According to r2SCAN meta-GGA, the francium zinc phosphide FrZn4P3 in P4/mmm, No. 123 has a calculated E_g^dir of 0.35 eV, a calculated band gap with SOC of 0.33 eV and a calculated E_g^dir (with SOC) of 0.33 eV.

At the r2SCAN+rVV10 level, the sodium actinium bismuth sulfide Na3Ac2BiS6 in C2/m, No. 12 shows a calculated E_g^dir of 3.43 eV and a calculated band gap with SOC of 2.50 eV.

At the GW (G₀W₀@r2SCAN) level, barium iron tantalate (Ba2FeTaO6) in Fm-3m, No. 225 shows a calculated E_g^dir of 3.45 eV, a calculated band gap with SOC of 3.38 eV, a Z factor at the valence band edge of 0.75 and a quasiparticle renormalization factor Z at the CBM of 0.66.

At the HSE06 hybrid DFT level, Ca2GeB2O7 in P-421m, No. 113 shows a calculated E_g^dir of 6.58 eV and a calculated band gap with SOC of 6.45 eV.

At the HSE06 hybrid DFT level, Na4CaSi2Se6 in C2 shows a calculated E_g^dir of 3.72 eV and a calculated band gap with SOC of 3.67 eV.

According to HSE06 hybrid DFT, anti-Ruddlesden-Popper Sr4P2O in I4/mmm has a calculated E_g^dir of 1.97 eV and a calculated band gap with SOC of 1.91 eV.

At the r2SCAN+U level, nickel diselenite (NiSe2O5) in Pbcn, No. 60 shows a calculated E_g^dir of 3.16 eV.

At the HSE06 hybrid DFT level, K2Sb4S7 in C2/c, No. 15 shows a calculated E_g^dir of 2.31 eV, a calculated band gap with SOC of 2.06 eV and a calculated E_g^dir (with SOC) of 2.29 eV.

At the HSE06 hybrid DFT level, the barium zinc hafnium sulfide Ba6Zn6HfS14 in I4/mcm, No. 140 shows a calculated E_g^dir of 3.01 eV, a calculated band gap with SOC of 2.90 eV and a calculated E_g^dir (with SOC) of 2.90 eV.

According to B3LYP, orthorhombic perovskite lanthanum gallate (geometry: r2SCAN) has a calculated E_g^dir of 5.78 eV. In experiments on it, the band gap is 4.4 eV.

According to HSE06 hybrid DFT, Y2Sn(CN2)4 in P21/m has a calculated E_g^dir of 2.75 eV.

At the HSE06 hybrid DFT level, C13H17NO2S in P-1, No. 2 shows a calculated E_g^dir of 4.21 eV and a calculated band gap with SOC of 4.15 eV.

At the HSE06 hybrid DFT level, Cu3NiO(PO4)2 in P21/c, No. 14 shows a calculated E_g^dir of 3.62 eV.

According to HSE06 hybrid DFT, the indium aluminum selenide InAlSe2 in C2/c, No. 15 has a calculated E_g^dir of 1.73 eV.

According to HSE06 hybrid DFT, CdRuTeO6 in P-31c has a calculated E_g^dir of 1.88 eV.

According to HSE06 hybrid DFT, Rb2MgSiTe2Se2 in P21212, No. 18 has a calculated E_g^dir of 2.72 eV and a calculated band gap with SOC of 2.53 eV.